DFT results

r2SCAN+D3(BJ) gives tetragonal Bi2OS2 (P4/nmm) (+2.25% [001]/[100] shear strain) a calculated E_g of 1.1 eV. As measured, unstrained Bi2OS2 (tetragonal layered, CeOBiS2 type, P4/nmm) has a band gap of 0.99 eV (powder, diffuse reflectance).

hybrid DFT (HSE06) gives monoclinic BaCaTiO4 (P21/m) a calculated E_g of 5.7 eV.

hybrid DFT (HSE06) predicts that monoclinic CsLiOsH6 (Cm) has a calculated E_g of 2.2 eV.

hybrid DFT (HSE06) predicts that trigonal RaMgBiH (P3m1) has a calculated E_g of 2.0 eV.

hybrid DFT (HSE06) gives tetragonal Hf2ZrNi4Bi2Sb2 (I-42m) a calculated E_g of 0.8 eV.

DFT (PBEsol) gives V2MnFe (Fm-3m) a calculated E_g of 0.0 eV.

DD-PBE0 predicts that monoclinic Li2AlGaI8 (C2) (-0.75% [001] uniaxial strain) has a calculated E_g of 4.9 eV.

hybrid DFT (HSE06) predicts that orthorhombic Mg3CaO4 (Pmmm) has a calculated E_g of 5.7 eV.

DFT (r2SCAN) gives tetragonal MoZrCN (P4mm) a calculated E_g of 0.0 eV.

hybrid DFT (HSE06) predicts that cubic NbMnNiAl (F-43m) has a calculated E_g of 0.0 eV.

hybrid DFT (HSE06) gives monoclinic Zn2Sb2O7 (C2/m) (uniaxial ε_[001] = +2.4%, ε_⊥ = 0) a calculated E_g of 3.4 eV.

hybrid DFT (HSE06) gives a monoclinic TaNi6Cu5(001) slab (P2/m) (6.1 Å thick film) a calculated E_g of 0.0 eV.

DFT (r2SCAN) predicts that cubic ScIrPtZn (F-43m) has a calculated E_g of 0.0 eV.

HSE12 predicts that monoclinic C6H9N3S2 (P21) (+2.4% isotropic strain within the (001) plane) has a calculated E_g of 3.3 eV.

hybrid DFT (HSE06) gives ZrAu3 (Pmmn) a calculated E_g of 0.0 eV.

QSGW with the vertex gives B3 BeTe (r2SCAN-optimized structure) a calculated E_g of 3.3 eV. Measurements on BeTe (F-43m) find a band gap of 2.8 eV.